formula & space group & system & method & remark & result & measured \\
\hline
CoCs4F12Fe3 & R-3m, #166 & - & DFT-r2SCAN & - & net moment 0.48 μB/atom & - \\
ScAl2N3 & I-4m2 & - & DFT-PBEsol & - & shear modulus (Hill average) 69.59 GPa; Young's modulus (Hill average) 184.8 GPa; elastic constant C11 329.3 GPa; elastic constant C12 57.49 GPa; elastic constant C13 148.8 GPa & - \\
double perovskite CaMnO6Ti2 & P4_2mc, #105 & - & r²SCAN+U & - & volume 10.8 Å³/atom & - \\
antimony monoiodide & P6_3/mmc, #194 & - & DFT-r2SCAN & - & density of states within about 0.2 eV of the Fermi level 0.572 states/eV per atom & - \\
O5STi & Pnma, #62 & biaxially strained by -0.8% in the (001) plane & DFT-PBEsol & doubtful & hole mass (harmonic mean over directions) 1.475 m_e & - \\
BeHgS2 & R3m, #160 & - & PET-OMAD-S (machine-learned potential) & - & bulk modulus 69 GPa & - \\
Te2Tl2Zn & Ibam, #72 & - & DFT-HSE06 & - & theoretical least direct gap 1.39 eV & - \\
platinum ditelluride & P-3m1, #164 & - & DFT-r2SCAN & - & density 9.56 g/cm³; energy above competing phases -79 meV/atom; cohesive energy 3.84 eV/atom; states at Fermi level 0.38 per eV per atom & density 10.16 g/cm³ (moncheite) \\
S2TaTl & P6_3/mmc, #194 & - & DFT-PBEsol & - & volume 20.0 Å³/atom & - \\
cubic titanium(IV) carbide & - & - & DFT (LDA) & - & volume 9.6 Å³/atom & volume 10.13 Å³/atom (diffraction) \\
Hf4Rh5Sn4 & P-43m & - & DFT-r2SCAN & - & largest atomic moment 0.38 μB; magnetisation 0.04 T; size of the spin polarisation at Fermi level 7 %; lead of parallel spins over the best other order 6 meV per magnetic atom & - \\
BaH2Si & Pnma, #62 & - & DFT-HSE06 & - & theoretical least direct gap 0.44 eV & - \\
CaCoN & P4/mmm, #123 & - & DFT-r2SCAN & - & theoretical band gap 0.19 eV & - \\
CaGe & Cmcm, #63 & - & DFT-r2SCAN & - & density 3.80 g/cm³; energy above competing phases 18 meV/atom; cohesive energy 3.73 eV/atom; states at Fermi level 0.39 per eV per atom & - \\
KLaTe2 & P63/mmc & - & DFT-PBE & - & density 4.52 g/cm³; energy above competing phases 7 meV/atom; cohesive energy 3.98 eV/atom & - \\
Ca2CuP3Zn2 & P6_3/mmc, #194 & - & DFT-HSE06 & - & energy of formation -0.87 eV/atom & - \\